Simulation summary

We ran r²SCAN on Sn5SiN8 (space group No. 166) and found that its mass density is 7.036 g/cm³, its mean nearest-neighbour distance is 2.032 Å, its cell length a is 6.265 Å, its c lattice constant is 15.28 Å and its average of the 6 shortest interatomic distances from the Si site is 1.992 Å.

When UTiF7 (space group P21) is calculated with r2SCAN+U, the Bader volume averaged over U sites is 15.8 Å^3, the Bader volume averaged over Ti sites is 8.1 Å^3 and the Bader volume averaged over F sites is 15.3 Å^3.

When dipotassium dimolybdate (space group No. 2) is calculated with r²SCAN, the energy above the convex hull is 0.0 meV atom⁻¹, the atomization energy per atom is 5.24 eV per atom and the mass density is 3.61 g/cm³.

When the (001) InNi2Ho2 surface (space group No. 65) (2 Ho termination above Ni2In and, on the other side, Ni2In termination above 2 Ho) is calculated with r²SCAN, the mean surface energy γ is 1.54 J/m2 and the mean direction-averaged surface stress (tensile positive) is 1.2 N/m.

When Ti3Nb2C5 (space group No. 12) is calculated with SevenNet-l3i5 (machine-learned potential), the formation energy is -0.78 eV per atom.

When Pd2Y5Er2Te2 (space group No. 44) is calculated with r²SCAN, the mean onsite force constant of the erbium atoms is 81 N/m, the mean onsite force constant of the yttrium atoms is 79 N/m, the mean onsite force constant of the palladium atoms is 62 N/m and the mean onsite force constant of the tellurium atoms is 94 N/m.

When ZrHfB4 (space group No. 191) (superlattice with 2/2 periodicity) is calculated with PBEsol, the N(E) within ~0.4 eV of EF is 0.096 states/eV per atom, the G_Hill is 249.4 GPa, the Hill Young's modulus EH is 564.9 GPa, the C11 is 606.0 GPa, the C12 is 60.52 GPa and the C13 is 129.2 GPa. In experiments on ZrHfB4 (alloy, P6/mmm), the Young's modulus is 528.2 GPa (98% dense, micro-indentation).

We ran r²SCAN on Sc6SiSe2S3 (space group No. 12) and found that its Sc-3d N(EF) per eV per Sc atom is 0.74, its Si-3p N(EF) per eV per Si atom is 0.080, its Se-4p N(EF) per eV per Se atom is 0.067 and its S-3p N(EF) per eV per S atom is 0.045.

We ran r²SCAN on Nb15IrN16 (space group No. 8) (spin-unpolarized) and found that its formation energy is -1.14 eV per atom.

We ran a fit to the RPA's screening (on r2SCAN's bands) on Bi2S3 (space group Pnma) and found that its range-separation parameter μ is 1.26 Å⁻¹.

When AuAgCu (space group No. 12) is calculated with r²SCAN, the C11 is 196 GPa, the C12 is 110 GPa, the C13 is 114 GPa, the C22 is 186 GPa, the C23 is 111 GPa and the C33 is 163 GPa.

We ran r2SCAN+rVV10 on Hg3Cs2Br8 (space group No. 8) and found that its Bader volume averaged over Cs sites is 38.7 Å^3, its Bader volume averaged over Hg sites is 26.0 Å^3 and its Bader volume averaged over Br sites is 38.6 Å^3.

We ran r²SCAN on the (100) LaBaS2F surface (space group No. 129) (4.2 Å slab) and found that its calculated minimum vertical band gap is 2.713 eV.

We ran r²SCAN on Fe6ZrGe6 (space group No. 191) and found that its percentage lattice strain Δa/a at 1% volume dilatation is 0.35 and its percent change in lattice parameter c per 1% change in volume is 0.29.

When a dilute barium-on-titanium substitution (Ba_Ti) in Ti4BN2 (space group No. 63) is calculated with r²SCAN (remark: with a chemical potential of -0.37 eV for the replaced atom), the enthalpy of dissolution of the solute from its elemental form is 7.07 eV.

We ran r²SCAN on β′-molybdic anhydride (at a temperature of 300 K) and found that its a-axis phonon thermal conductivity κph is 7.4 W/mK, its lattice thermal conductivity along [010] is 3.5 W/mK and its κL along c is 4.9 W/mK.

When Ga2Mn5Ge (space group No. 119) is calculated with HSE06 (remark: not the ground state), the net spin moment is 0.00 μB/atom.

When Ti4SnGeAs2Te4 (space group I-42m) (at 4.5 GPa) is calculated with BEEF-vdW, the N(E) within ~0.4 eV of EF is 0.566 states/eV per atom.

We ran HSE06 on Na2Li2ZrSe4 (space group C2/m) and found that its calculated Eg^dir is 1.66 eV and its calculated Eg (with SOC) is 1.54 eV.

We ran r2SCAN+rVV10 with dielectric-dependent hybrid r2SCAN band edges on a film of AlGaAs2(100) [zincblende (110)] on CuInSe2(110) (remark: not checked against measurements) and found that its valence band offset (AlGaAs2 relative to CuInSe2) is -0.04 eV and its conduction band offset (AlGaAs2 relative to CuInSe2) is 1.04 eV.

We ran r²SCAN on Ir6RuHf (space group No. 123) and found that its unscreened Drude plasma energy is 5.67 eV, its −ε1/ε2 at 633 nm is 0.21, its solar energy absorption of an opaque layer is 30 %, its VLT (10 nm film) is 11 %, its hyperbolic window width is 0.00 eV and its average imaginary part of the interband relative permittivity (800–2500 nm) is 70.

We ran PBEsol on the (010) rubidium ozonide surface (space group No. 14) (14.1 Å slab) and found that its electron work function is 4.01 eV.

When the (100) Sn2Mg3O7 surface (space group No. 36) (O termination above Mg, from the bulk band edges) is calculated with r²SCAN, the CBM depth below vacuum is 3.71 eV.

When a neutral germanium-site vacancy (V_Ge) in germanium disulphide (space group No. 137) (Ge-rich regime) is calculated with r2SCAN+rVV10, the ΔEf is 2.87 eV.

When Ba2KP5O15 (space group No. 7) is calculated with r²SCAN, the electronic part of the relative permittivity (εel) is 2.50, the ε0 − ε∞ is 4.54, the optical refractive index is 1.58, the refractive index anisotropy (Δn) is 0.015, the optical reflectivity at photon energies below Eg is 0.051 and the optical polarizability is 27.3 Å³ per formula unit.

We ran SevenNet-l3i5 (machine-learned potential) on the (110) SnAuAg surface (space group No. 216) (9.0 Å slab) and found that its specific surface energy is 0.50 J/m2.

We ran r2SCAN+rVV10 on C8H7BrO2Ru (space group No. 2) and found that its Br quadrupolar coupling magnitude is 327 MHz and its highest ν_NQR(Br) is 163 MHz.

When CmSiO4 (space group I41/amd) is calculated with r²SCAN, the Si-site Vzz is -1.90 ×10²¹ V/m², the asymmetry parameter of the electric field gradient at Si is 0.00, the O-site Vzz is -4.38 ×10²¹ V/m², the asymmetry parameter of the electric field gradient at O is 0.13, the O quadrupolar coupling magnitude is 2.71 MHz and the highest ν_NQR(O) is 0.811 MHz.

When Mg2Pd4Pt2P (space group I4/mmm) is calculated with r²SCAN, the formation energy is -0.64 eV per atom.

We ran r2SCAN+U on the (100) CsCoCl3·2H2O surface (space group No. 54) (a half layer of CsCl termination above H) and found that its filled surface-state level above Ev is 0.18 eV and its azimuthally averaged tensile surface stress is 0.3 N/m.

We ran r²SCAN on GaAgCa4 (space group No. 123) and found that its Drude plasma frequency is 4.19 eV, its Fermi velocity vF (rms) is 5.13 ×10⁵ m/s, its ρλ is 16.4 ×10⁻¹⁶ Ω m², its ħω_p,min is 4.19 eV, its plasma frequency along the direction where it is highest is 4.21 eV and its electrical resistivity times electron mean free path (ρ·λ) for transport along the best axis is 16.4 ×10⁻¹⁶ Ω m².

When Y6P5Br (space group No. 12) is calculated with r²SCAN, the unscreened Drude plasma energy is 3.91 eV, the lowest principal unscreened plasma frequency is 3.80 eV, the lowest bulk plasmon energy is 1.39 eV, the photon-energy span of the clear window above the plasmon is 0.00 eV, the solar energy absorption of an opaque layer is 62 % and the VLT (10 nm film) is 57 %.